DFT results

In4Ba (space group I4/mmm); r²SCAN; a-axis plasma energy: 4.4 eV; ω_p (E ∥ c): 2.5 eV
RuZr6Sb2 (space group P-62m); r²SCAN; plasma frequency ω_p: 3.0 eV; RMS Fermi speed: 0.28 ×10⁶ m/s; logarithmic average phonon frequency ω_log: 12 meV; Allen–Dynes root-mean-square phonon frequency ω_2: 14 meV; Eliashberg function moment 2∫ω α²F(ω) dω: 180 meV²; energy below which phonons contribute 50% of the EPC constant λ: 11 meV
Au4ZrMg2Y (space group P4/mmm); PBEsol+SOC; plasma frequency ω_p: 4.9 eV; RMS Fermi speed: 0.56 ×10⁶ m/s; logarithmic average phonon frequency ω_log: 5.6 meV; Allen–Dynes root-mean-square phonon frequency ω_2: 9.7 meV; Eliashberg function moment 2∫ω α²F(ω) dω: 74 meV²; energy below which phonons contribute 50% of the EPC constant λ: 5.0 meV
GaRhTh (space group P-62m); PBEsol+SOC; plasma frequency ω_p: 3.2 eV; RMS Fermi speed: 0.37 ×10⁶ m/s; sum of the spin-up and spin-down DOS at the Fermi energy: 0.57 per eV per atom; dimensionless electron–phonon coupling (EPC) strength λ: 0.39; transport electron-phonon coupling constant: 0.38; energy below which phonons contribute 50% of the transport coupling constant λ_tr: 13 meV
In2Sr (space group P6_3/mmc); r²SCAN; a-axis plasma energy: 1.8 eV; ω_p (E ∥ c): 1.1 eV
CaCoIrSi2 (space group I-4m2); r²SCAN; plasma frequency ω_p: 4.3 eV; RMS Fermi speed: 0.62 ×10⁶ m/s; sum of the spin-up and spin-down DOS at the Fermi energy: 0.29 per eV per atom; dimensionless electron–phonon coupling (EPC) strength λ: 0.20; transport electron-phonon coupling constant: 0.20; energy below which phonons contribute 50% of the transport coupling constant λ_tr: 24 meV
IrCaSi3 (space group I4mm); PBEsol+SOC; plasma frequency ω_p: 4.3 eV; RMS Fermi speed: 0.56 ×10⁶ m/s; sum of the spin-up and spin-down DOS at the Fermi energy: 0.39 per eV per atom; dimensionless electron–phonon coupling (EPC) strength λ: 0.55; transport electron-phonon coupling constant: 0.54; energy below which phonons contribute 50% of the transport coupling constant λ_tr: 20 meV; vs measured: electron–phonon coupling constant = 0.56 (noncentrosymmetric tetragonal, CeIrSi3 structure type, single crystal, by McMillan's formula, specific heat with McMillan inversion)
AuHf2 (space group I4/mmm); PBEsol+SOC; plasma frequency ω_p: 3.7 eV; RMS Fermi speed: 0.50 ×10⁶ m/s; logarithmic average phonon frequency ω_log: 6.6 meV; Allen–Dynes root-mean-square phonon frequency ω_2: 8.8 meV; Eliashberg function moment 2∫ω α²F(ω) dω: 29 meV²; energy below which phonons contribute 50% of the EPC constant λ: 5.7 meV
HfPdGa (space group P-62c); PBEsol+SOC; a-axis plasma energy: 0.96 eV; ω_p (E ∥ c): 2.8 eV
Ga2Au2Sr (space group P4/nmm); r²SCAN; a-axis plasma energy: 5.8 eV; ω_p (E ∥ c): 3.8 eV
Sc3NiPt2In3 (space group P-62m); r²SCAN; a-axis plasma energy: 3.1 eV; ω_p (E ∥ c): 5.3 eV
In2Ni3Se2 shandite; r²SCAN; plasma frequency ω_p: 3.2 eV; RMS Fermi speed: 0.35 ×10⁶ m/s; logarithmic average phonon frequency ω_log: 13 meV; Allen–Dynes root-mean-square phonon frequency ω_2: 17 meV; Eliashberg function moment 2∫ω α²F(ω) dω: 94 meV²; energy below which phonons contribute 50% of the EPC constant λ: 11 meV
In8RhLa2 (space group P4/mmm); r²SCAN; a-axis plasma energy: 5.1 eV; ω_p (E ∥ c): 3.2 eV
Co4Sc5Si10 (space group P4/mbm); PBEsol; plasma frequency ω_p: 2.9 eV; RMS Fermi speed: 0.33 ×10⁶ m/s; sum of the spin-up and spin-down DOS at the Fermi energy: 0.43 per eV per atom; dimensionless electron–phonon coupling (EPC) strength λ: 0.55; transport electron-phonon coupling constant: 0.57; energy below which phonons contribute 50% of the transport coupling constant λ_tr: 20 meV
SrCaNi2In4 (space group Amm2); r²SCAN; plasma frequency ω_p: 4.2 eV; RMS Fermi speed: 0.58 ×10⁶ m/s; sum of the spin-up and spin-down DOS at the Fermi energy: 0.44 per eV per atom; dimensionless electron–phonon coupling (EPC) strength λ: 0.29; transport electron-phonon coupling constant: 0.29; energy below which phonons contribute 50% of the transport coupling constant λ_tr: 12 meV
Nb4NiP (space group P4/mcc); r²SCAN; a-axis plasma energy: 2.6 eV; ω_p (E ∥ c): 3.6 eV
dinickel silicide (Ni2Si) (space group P-62m); r²SCAN; a-axis plasma energy: 3.6 eV; ω_p (E ∥ c): 4.8 eV; vs measured: Ni2Si (Pnma): plasma energy = 2.4 eV (optical)